Simulation summary

DFT (r2SCAN) run on orthorhombic SnY3S2 [No. 71] finished: average volume per atom = 24.3 Å^3/atom
DFT (r2SCAN) run on rhombohedral Cr8GaZn3S16 [No. 160] finished: vibrational Helmholtz energy A_vib at 50 K = 46 meV atom⁻¹, vibrational Helmholtz energy A_vib at 100 K = 44 meV atom⁻¹, vibrational Helmholtz energy A_vib at 200 K = 33 meV atom⁻¹, vibrational Helmholtz energy A_vib at 298 K = 12 meV atom⁻¹, vibrational Helmholtz energy A_vib at 600 K = -92 meV atom⁻¹, vibrational Helmholtz energy A_vib at 1000 K = -288 meV atom⁻¹
DFT (r2SCAN) run on PrZn [Pm-3m] finished: mean Bader basin volume V_Bader of Pr = 24.3 Å³, mean Bader basin volume V_Bader of Zn = 26.4 Å³
r²SCAN+rVV10 run on orthorhombic Hg2GeSe [No. 31] finished: real part of the dielectric function at 633 nm = 8.1, dielectric loss factor ε″ at 633 nm wavelength = 20
DFT (r2SCAN) run on trigonal AlPd3Sc2 [No. 164] finished: average net Bader charge per Sc atom = 1.62 e, average net Bader charge per Pd atom = -1.48 e, average net Bader charge per Al atom = 1.20 e
DFT (r2SCAN) run on tetragonal ZnAuZr2 [No. 123] finished: R at λ = 450 nm = 50 %, R at λ = 550 nm = 50 %, R at λ = 633 nm = 54 %, R at λ = 650 nm = 56 %
DFT (r2SCAN) run on InWO4Cl [C2/m] finished: average volume per atom = 19.3 Å^3/atom
DFT (r2SCAN) run on monoclinic Ti6CO2N3 [No. 12] finished: average net Bader charge per Ti atom = 1.76 e, average net Bader charge per C atom = -2.04 e, average net Bader charge per O atom = -1.46 e, average net Bader charge per N atom = -1.87 e
DFT (r2SCAN) run on tetragonal Nb2BaK2O7 [No. 139] finished: electric field gradient (EFG) Vzz at potassium nuclei = -0.35 ×10²¹ V/m², K quadrupolar asymmetry parameter ηQ = 0.00, absolute value of the nuclear quadrupole coupling constant of potassium = 0.505 MHz, highest NQR transition frequency for K = 0.253 MHz, electric field gradient (EFG) Vzz at barium nuclei = 2.94 ×10²¹ V/m², Ba quadrupolar asymmetry parameter ηQ = 0.00
DFT (r2SCAN) run on CuZnF5 [P21/c] finished: energy above hull (E_hull) = 42 meV atom⁻¹, cohesive energy = 3.41 eV/atom, D_calc = 4.61 g/cc
SOGGA run on rhombohedral Mn6Si3Ge [No. 160], at 6 gigapascals finished: magnetic moment = 0.58 μB per atom
hybrid DFT (HSE06) run on triclinic ZnBaP2O7 [No. 2], Zn interstitial (remark: further charges may be stable) finished: ε(0/2+) − Ev = 3.97 eV, Ec − ε(0/2+) = 2.54 eV
DFT (r2SCAN) run on tetragonal Ir2MoNb [No. 123] finished: Fermi-level density of states g(EF) in the presence of SOC = 0.74 per eV per atom
r²SCAN+rVV10 run on triclinic Tl2SbCl3F2 [No. 2], antimony-121 Mössbauer spectra finished: site-averaged isomer shift δIS (rel. to InSb) = -7.45 mm/s
r²SCAN+rVV10 run on trigonal Bi2Sr2S5 [No. 164] finished: E_exf = 17.0 meV/Å^2, exfoliation energy E_exf = 28 meV atom⁻¹, depth of the monolayer valence band maximum below the vacuum level = 6.91 eV
DFT (r2SCAN) run on tetragonal GaIr5Mg2Si2 [No. 127] finished: density of states at the Fermi level = 0.30 per eV per atom
HSE06+D3 run on monoclinic C8H6Te2 [No. 14], at 1 gigapascals finished: calculated band-gap energy = 2.57 eV
r²SCAN with HSE06 band edges run on sillimanite (Al2SiO5), Al interstitial (remark: further charges may be stable) finished: ε(2+/3+) − Ev = 4.51 eV, Ec − ε(2+/3+) = 2.56 eV
DFT (r2SCAN) run on NaInBi [P1] finished: DOS within ~0.2 eV of EF = 0.055 states/eV per atom
r²SCAN+rVV10 run on trigonal RbGeSbBr6 [No. 149] finished: energy above hull (E_hull) = 50 meV atom⁻¹, cohesive energy = 2.75 eV/atom, D_calc = 3.84 g/cc, heat of formation with spin-orbit effects included = -0.900 eV/atom
DFT (r2SCAN) run on tetragonal GaInZnTe4 [No. 82] (remark: doubtful) finished: total (electronic + ionic) dielectric constant = 11.8
r²SCAN+rVV10 run on rhombohedral PaHSeBr [No. 160] finished: electric field gradient (EFG) Vzz at bromine nuclei = 1.74 ×10²¹ V/m², Br quadrupolar asymmetry parameter ηQ = 0.00, absolute value of the nuclear quadrupole coupling constant of bromine = 13.0 MHz, highest NQR transition frequency for Br = 6.48 MHz
r²SCAN+rVV10 run on orthorhombic BiY5Te4 [No. 71] finished: calculated band-gap energy (incl. SOC) = 0.00 eV
r²SCAN+U run on MgAlCrO4 [Imma], at 600 K finished: median mean free path of heat-carrying phonons = 48 nm, κ-weighted median phonon speed = 5.0 km/s, median relaxation time of heat-carrying phonons = 9.0 ps
DFT (r2SCAN) run on tetragonal Ga3Ir4MgLa2 [No. 115] finished: electric field gradient (EFG) Vzz at lanthanum nuclei = -2.09 ×10²¹ V/m², La quadrupolar asymmetry parameter ηQ = 0.27, absolute value of the nuclear quadrupole coupling constant of lanthanum = 10.4 MHz, highest NQR transition frequency for La = 2.22 MHz, electric field gradient (EFG) Vzz at magnesium nuclei = 0.24 ×10²¹ V/m², Mg quadrupolar asymmetry parameter ηQ = 0.00
DFT (r2SCAN) run on KNaNbOF5 [Pna21] (remark: without LO-TO splitting) finished: maximum zone-center phonon frequency (no LO-TO splitting) = 955 1/cm; vs experimental value: KNaNbOF5 (P4/nmm): highest zone-centre phonon 975 cm⁻¹ (ATR infrared spectroscopy)
DFT (r2SCAN) run on tetragonal Sn8RhCa2 [No. 123] finished: ε2 at 3 eV excluding the intraband (Drude) term = 13, ε2 at 5 eV excluding the intraband (Drude) term = 5.4
r²SCAN+rVV10 run on Pm-3m ScPd3(110) on I41md NbP(001) finished: d_min (film–substrate) = 2.43 Å
DFT (r2SCAN) run on Mg4Cu3 [I4/mmm] finished: ΔEf = -0.04 eV/atom
r²SCAN+rVV10 run on triclinic C4H14MnN8O6 [No. 2] finished: average volume per atom = 9.3 Å^3/atom; vs experimental value: volume 9.39 Å³/atom (293 K, diffraction)
DFT (r2SCAN) run on monoclinic Sc3LaS6 [No. 11] finished: elastic constant C46 = -4.3 GPa
DFT (r2SCAN) run on orthorhombic InKAs4 [No. 43] finished: ΔEf = -0.28 eV/atom